First-principles data

With r²SCAN, we obtain for La8PtGe5 (I-4) a relative mass increase Δm/m0 for the first Mg uptake step of 1.1 %.

With r²SCAN, we obtain for PtRhF6 (platinum rhodium fluoride) (P-1) a Rh-site Vzz of -8.52 ×10²¹ V/m² and an EFG asymmetry (Rh) of 0.16.

Calculations on AgI (Fm-3m) with r²SCAN yield a relative permittivity εr (electronic contribution, averaged over directions) of 6.459, a mean long-wavelength refractive index of 2.541 and a Δn (ne − no) of 0.000. As measured, AgI (iodyrite, P63mc) has a size of the birefringence of 0.01 (single crystal, at 589 nm). As measured, AgI (phase not stated) has a refractive index of 2.218 (at 589 nm, 298 K). As measured, AgI (zinc blende, F-43m) has an electronic permittivity of 4.72.

With r2SCAN+rVV10, we obtain for Pd2PtSe6 (C2/m) a K0 of 36 GPa.

With r²SCAN, we obtain for Na3WH8 (sodium tungsten hydride) (I-42m) a SOC-corrected cohesive energy of 2.68 eV/atom.

With AM05, we obtain for BaPd(IO3)4 (P1) a cell parameter a of 5.955 Å, a unit-cell edge length b of 7.412 Å, a unit-cell edge length c of 8.013 Å, a unit-cell parameter α of 105.06 °, a crystallographic angle β of 94.52 ° and a lattice angle γ of 113.17 °.

With r²SCAN, we obtain for CaCd2PdPt (Cmcm) (on the lattice of CaMg2PdPt) a lowest zone-center optical phonon frequency (negative if imaginary) of 17.30 cm-1.

Calculations on UTiF6 (uranium titanium fluoride) (Immm) with r2SCAN+U yield an effective density of states in the valence band at 300 K of 1.2e+21 cm⁻³ and a ΔE to next VB (same spin) of 0.00 eV.

With r2SCAN + SOC, we obtain for GaAlAsP (R3m) a r²SCAN energy gap with spin-orbit interaction of 1.61 eV.

Calculations on Sr4BiAs2 (strontium bismuth arsenide) (I-42d) with r2SCAN+rVV10 yield a modulus of rigidity (G) of 16.6 GPa, a Young's modulus E of 43.3 GPa, a Poisson's ratio of 0.31, a density ρ of 5.24 g/cm^3, an incompressibility K of 37.3 GPa and a universal anisotropy index A^U of 1.5.

Calculations on Ca3Ge2N2 (P21/m) with r²SCAN yield a DOS at EF of 0.13 per eV per atom.

With r2SCAN+U, we obtain for CaCu3Fe2Sb2O12 (Pn-3) an avg. on-site spring constant k of Ca of 85 N/m, an avg. on-site spring constant k of Cu of 215 N/m, an avg. on-site spring constant k of Fe of 226 N/m, an avg. on-site spring constant k of Sb of 558 N/m and an avg. on-site spring constant k of O of 214 N/m.

Calculations on orthorhombic Rb2P3(111)/tetragonal CuGaSe2(101) with r2SCAN+rVV10 yield a work of separation per unit area of 0.478 J m⁻², a minimum interfacial distance of 2.22 Å and an interface dipole of -1.38 eV.

With HSE06 + SOC, we obtain for p-type carriers in argyrodite Li6O(PO4)Br (remark: The holes are so heavy that they may hop rather than move in bands, which the calculation assumes) a maximum power factor divided by relaxation time at 300 K of 6.0 ×10¹⁰ W/(m K² s), a maximum power factor divided by relaxation time at 600 K of 5.2 ×10¹⁰ W/(m K² s) and a maximum power factor divided by relaxation time at 900 K of 5.1 ×10¹⁰ W/(m K² s).

Calculations on RbCrP2Se6S (C2) with r2SCAN+rVV10 yield a maximum spin moment within an atomic sphere of 2.84 μ_B.

Calculations on p-type carriers in Li3Ba2NbN4 (lithium barium niobium nitride) (C2/c) with HSE06 + SOC yield a S at carrier concentration 1e+18 cm⁻³ and T = 900 K of 824 μV/K, a S at carrier concentration 1e+19 cm⁻³ and T = 900 K of 626 μV/K, a S at carrier concentration 1e+20 cm⁻³ and T = 900 K of 427 μV/K and a S at carrier concentration 1e+21 cm⁻³ and T = 900 K of 229 μV/K.

With r²SCAN, we obtain for Ag2HgGeS4 (Pc) a Ge-site Vzz of 0.67 ×10²¹ V/m², an EFG asymmetry (Ge) of 0.19, a magnitude of the Ge quadrupole coupling constant of 3.19 MHz and a highest ν_NQR(Ge) of 0.530 MHz.

With MACE-MPA-0 (machine-learned potential), we obtain for BaLa2Ga3 intermetallic (P4/mmm) a lowest zone-center optical phonon frequency (negative if imaginary) of 52.92 cm-1.

With B3LYP, we obtain for Ba9SrTi10O30 (barium strontium titanium oxide) (P4) a calculated electronic band gap of 3.66 eV.

With r2SCAN with HSE06 band edges, we obtain for a gallium substitutional on yttrium in cubic Y2O3 (site 8a at 0 0 0) a number of unpaired electrons per defect of charge +3 of 1, a number of unpaired electrons per defect of charge +2 of 0.00, a number of unpaired electrons per defect of charge +1 of 1, a number of unpaired electrons per defect of charge 0 of 0.00 and a number of unpaired electrons per defect of charge -2 of 0.00.

With r2SCAN+U shifted to the HSE06 gap, we obtain for K2NaUBr8 (potassium sodium uranium bromide) (P2/m) an index of refraction at 589 nm along a principal axis tilted 32° from a of 1.67, a n (E ∥ b, λ = 589 nm) of 1.85 and a refractive index (589 nm, 35° from c) of 1.92.

With r2SCAN+rVV10, we obtain for C24H32CoN10O10 (P-1) a distance to the convex hull of 156 meV atom⁻¹, a cohesive energy of 4.81 eV/atom and a density ρ of 1.64 g/cm^3.

Calculations on CoPt7 intermetallic (I4/mmm) with optB86b-vdW (remark: doubtful: it includes the strain energy of another functional's geometry) yield an enthalpy of formation of -0.03 eV/atom.

With r²SCAN, we obtain for InPS4 (I-4) a frequency of the highest polar LO mode of 576 cm-1.

Calculations on Fe3Ni7 (C2/m) (+4.5% biaxial strain in the (001) plane) with PBEsol yield a net magnetization of 1.29 μ_B/atom. Experiment gives unstrained Fe0.3Ni0.7 (alloy, Fm-3m) a saturation moment per atom of 1.26 μB (magnetisation).

Calculations on LaYAu2O4 (P-6m2) (2 + 2 superlattice) with r²SCAN (remark: doubtful) yield a direction-averaged hole mass mh (harmonic mean) of 1.422 m_e.

Calculations on FeRhIr6 (P4/mmm) with r²SCAN yield a ρλ figure of merit along the worst transport axis of 9.55 ×10⁻¹⁶ Ω m².

Calculations on p-type carriers in Ag2CuAsS4 (I-4) with HSE06 + SOC yield a S at carrier concentration 1e+18 cm⁻³ and T = 900 K of 764 μV/K, a S at carrier concentration 1e+19 cm⁻³ and T = 900 K of 568 μV/K, a S at carrier concentration 1e+20 cm⁻³ and T = 900 K of 371 μV/K and a S at carrier concentration 1e+21 cm⁻³ and T = 900 K of 183 μV/K.

Calculations on Fe5Ga3Si2 (iron gallium silicide) (Cmcm) with r²SCAN yield a Drude plasma frequency of 3.22 eV, a Fermi-surface rms average of vF of 3.43 ×10⁵ m/s, a λ × ρ0 of 18.1 ×10⁻¹⁶ Ω m², a minimum plasma frequency of 1.94 eV, a maximum plasma frequency of 4.37 eV and a ρλ product along the best axis of 11.0 ×10⁻¹⁶ Ω m².

Calculations on the (112) surface of ThCu2Ge2 (I4/mmm) with r²SCAN yield a γ_surf of 1.25 J m⁻².

With r2SCAN+rVV10, we obtain for R3m NiS(02-21) on F-43m SiGe(110) (remark: this method failed a lab check: work of separation) a work of separation per unit area of 1.95 J m⁻².

Calculations on rhombohedral RbHoO2(10-14)/tetragonal GeO2(110) with r2SCAN+rVV10 yield a work of separation per unit area of 1.22 J m⁻², a minimum interfacial distance of 1.76 Å and an interface dipole of -3.42 eV.